Task: estimate the r²SCAN result for HfCoNiAl [F4̄3m].
Answer: Re εr at 633 nm wavelength 9.4 and dielectric loss factor ε″ at 633 nm wavelength 30

Q: What does r²SCAN give for Mg₄Ag₂Zn₃ [P3̄m1]?
A: The worst-axis ρ0λ is 15.1 ×10⁻¹⁶ Ω m².

Q: What does WC give for Mo₃Ru [Pm3̄n]?
A: The electronic density of states near the Fermi level (within about 0.2 eV) is 1.169 states/eV per atom.

Task: estimate the HSE result for Ba₂AgZn₄Ge₃ [P4̄m2].
Answer: electronic density of states near the Fermi level (within about 0.4 eV) 0.284 states/eV per atom

Q: What does r²SCAN give for BiMg₂O₄ [Fd3̄m]?
A: The shear modulus is 43.9 GPa, the Young's modulus is 119 GPa, the Poisson ratio (ν) is 0.35, the volumetric mass density is 6.19 g/cm³, the incompressibility K is 134 GPa and the A^U is 0.63.

Task: estimate the HSE result for CaGe4O9 [P321].
Answer: theoretical lowest direct bandgap 5.19 eV

Task: estimate the r²SCAN result for LaY₃Sc₄O₁₂ [Pm].
Answer: ΔEf -3.84 eV/atom

Task: estimate the HISS result for Sc₂C [P3̄m1].
Answer: electronic density of states near the Fermi level (within about 0.2 eV) 0.438 states/eV per atom and mean Fermi velocity ⟨vF⟩ 2.909 10⁵ m/s

Task: estimate the r²SCAN result for Y₄AgGa₃ [P4/mmm].
Answer: D(EF) 0.51 per eV per atom

Task: estimate the r²SCAN result for WCoB [Pnma].
Answer: volume 10.1 A^3/atom
When it is measured, the volume is 10.20 Å³/atom (diffraction).

Q: What does r²SCAN give for Ta₆FeAs₂ [P6̄2m]?
A: The total magnetic moment per atom is 0.00 μB/atom.

Task: estimate the r2SCAN+U result for BaCo₂Si₂O₇ [C2/c].
Answer: Pugh's ductility index (B/G) 1.75, vl 5.12 km s⁻¹, transverse elastic wave velocity vt 2.91 km s⁻¹, mean sound speed 3.24 km s⁻¹, Debye temperature 407 K and minimum lattice thermal conductivity 1.1 W m-1 K-1

Q: What does r²SCAN give for HfZrCSb [P6̄m2]?
A: The free-carrier plasma frequency is 4.77 eV, the rms band velocity at the Fermi level is 5.84 ×10⁵ m/s, the resistivity–mean free path product (ρλ) is 13.1 ×10⁻¹⁶ Ω m², the minimum unscreened plasma frequency is 3.44 eV, the ħω_p (max) is 5.31 eV and the ρ0λ along the best axis is 10.6 ×10⁻¹⁶ Ω m².

Q: What does r2SCAN with spin–orbit coupling give for holes in the valence band of Na₃VO₃S [R3c] (remark: The holes are so heavy that they may hop rather than move in bands, which the calculation assumes)?
A: The thermopower at 900 K for a doping level of 1e+18 cm⁻³ is 852 uV/K, the thermopower at 900 K for a doping level of 1e+19 cm⁻³ is 654 uV/K, the thermopower at 900 K for a doping level of 1e+20 cm⁻³ is 455 uV/K and the thermopower at 900 K for a doping level of 1e+21 cm⁻³ is 256 uV/K.

Task: estimate the r2SCAN+rVV10 result for the (001) surface of CuAl3P2Se2 [P-4m2].
Answer: surface energy σ 0.48 J m-2

Task: estimate the r2SCAN+U result for wolframite-type MnMoO4 [P2/c].
Answer: slope of Eg versus pressure -35.7 meV/GPa, theoretical volume deformation potential of the band gap aV 4.54 eV, theoretical V(∂Eg^dir/∂V) 5.18 eV, normalized volume derivative of the magnetic moment, (V/M)(dM/dV) 0.11 and incompressibility K 127 GPa

Q: What does r²SCAN give for Ca(BH₄)₂ [P4̄n2]?
A: The volume is 11.3 A^3/atom.

Task: estimate the r2SCAN+U with independent particles and HSE06's gap, where absorption reaches 1 per μm result for Ni3MnO4 [I4/mmm] (gap: HSE06, wavelength: 589, thickness: 500) (remark: by direct transitions alone, 0.56 eV above the indirect gap).
Answer: threshold energy hν for an absorption coefficient of 1 per micron 3.41 eV

Task: estimate the r2SCAN+U result for YBiCr₂O₈ [F222].
Answer: electron band mass 7.10 m₀

Q: What does GGA-PBEsol give for a (112̄0)-oriented CaCu₂S₂ surface [P3̄m1] (3.8 Å thick)?
A: The VBM depth below vacuum is 4.12 eV.

Task: estimate the r2SCAN with spin–orbit coupling result for C₁₅H₁₄BrMnN₂O₃S [P1̄].
Answer: energy separation of the spin-split valence bands 0.00 meV, spin-splitting parameter α of the valence band 0.00 eV Å, magnitude of the conduction-band spin splitting 0.00 meV and conduction-band spin-splitting coefficient α 0.00 eV Å

Task: estimate the r2SCAN+rVV10 with HSE06 band edges result for an orthorhombic CaCl₂(110)/rhombohedral BaGeF₆(112̄0) junction.
Answer: valence band offset Ev(CaCl₂) − Ev(BaGeF₆) 2.58 eV and conduction band offset Ec(CaCl₂) − Ec(BaGeF₆) 1.07 eV

Q: What does r²SCAN give for RbMg₃CdP₃ [Pmm2] (same cell size and shape as CsMg₃CdP₃)?
A: The electron band mass is 0.40 m₀.

Q: What does r2SCAN+U give for CaCrP2O7 [P-1]?
A: The average Bader volume per Ca atom is 12.1 Å^3, the average Bader volume per Cr atom is 11.6 Å^3, the average Bader volume per P atom is 2.8 Å^3 and the average Bader volume per O atom is 14.5 Å^3.